| formula | space group | case | functional | result | experiment |
|---|---|---|---|---|---|
| 6H-SiC | - | started as P63mc | PET-MAD-S 1.6+D3(BJ) (machine-learned potential) | volume 10.2 Å³/atom | volume = 10.36 Å³/atom (6-layer polytype, diffraction) |
| SrSnSe2 | P21/m | - | vdW-DF-cx | mass density 5.26 g/cm³; E_compound − E_competing phases 8 meV per atom | - |
| Ni5Be2H2 | I4/mmm, tetragonal | - | phonons alone in r2SCAN, at 300 K | r2SCAN electron mean free path at 300 K 17.1 nm | - |
| LiMnVO4 | Cmcm, orthorhombic | - | PBEsol+DMFT at 600 K | relative DMFT spectral weight of the magnetic ions at the poorer gap edge (taken as 0 for no gap or a gap set by a wide band) 1 %; average long-lived magnetic moment of the Mn atoms from DMFT 4.8 Bohr magnetons | - |
| ScCuZnP2 | P3m1 | - | r2SCAN | mass density 4.82 g/cm³; E_compound − E_competing phases -21 meV per atom; atomization energy per atom 4.06 eV/atom | - |
| zinc-blende CdS | - | -1.2% biaxial strain in the (001) plane | PBEsol+D3 | CBM effective mass 0.13 m_0 | unstrained CdS (hexagonal, P63mc): electron mass = 0.21 m_e |
| SrAlGeH | P3m1, trigonal | - | SevenNet-0 (machine-learned potential) | volume 19.9 Å³/atom | - |
| LiNiO2 | P2/c, monoclinic | - | r2SCAN+U | largest atomic magnetic moment 1.67 Bohr magnetons; μ_0M 0.00 T; energy gain of the FM state over the most stable alternative spin configuration -4 meV per magnetic atom | - |
| Hf3Nb4Pt | P4mm, tetragonal | - | r2SCAN | mass density 12.10 g/cm³; atomization energy per atom 6.58 eV/atom; electronic DOS g(E_F) 1.201 per eV per atom | - |
| BaZn | R-3m, rhombohedral | - | PBEsol | volume 31.9 Å³/atom | - |
| Li2SrTa2O7 | I4/mmm, tetragonal | - | r2SCAN | mass density 6.75 g/cm³; E_compound − E_competing phases -1 meV per atom; atomization energy per atom 6.44 eV/atom | - |
| Ba3NPo | Pm-3m | (211) surface | r2SCAN+rVV10 | specific surface energy 0.31 J/m2 | - |
| hcp Ru | P6_3/mmc, hexagonal | at 4.5 GPa | LDA | elastic stiffness c13 228.1 GPa; elastic stiffness c33 769.0 GPa; elastic stiffness c44 219.7 GPa; VRH Poisson's ratio 0.257; longitudinal sound speed in the polycrystalline material 7.338 km/s; polycrystalline transverse sound velocity 4.198 km/s | Ru (P63/mmc) at ambient pressure: transverse speed of sound = 3.93 km/s (single crystal, 295 K); Ru (hcp, P63/mmc) at ambient pressure: C44 = 180.6 GPa, Poisson's ratio = 0.25 (298 K, annealed), longitudinal speed of sound = 6530 m/s (293 K); Ru (hexagonal, P63/mmc) at ambient pressure: C13 = 167.4 GPa (single crystal, 293 K, ultrasonic), C33 = 624 GPa (single crystal, 298 K) |
| Ti3Mo3Al2 | R32, rhombohedral | - | PBEsol | elastic stiffness c33 264.9 GPa; elastic stiffness c44 66.77 GPa; VRH Poisson's ratio 0.342; longitudinal sound speed in the polycrystalline material 6.193 km/s; polycrystalline transverse sound velocity 3.037 km/s; θ_D from elastic constants 408.5 K | - |
| Cu | Fm-3m, cubic | +2% uniaxial strain along [111] | LDA (VWN) | calculated electronic band gap 0.00 eV | unstrained Cu (Fm-3m): band gap = 0 eV (a metal, no gap) |
| Cs2Cr2HCl5 | Cc | - | r2SCAN+U+rVV10 | largest atomic magnetic moment 2.85 Bohr magnetons; μ_0M 0.00 T; energy gain of the FM state over the most stable alternative spin configuration -22.1 meV per magnetic atom | - |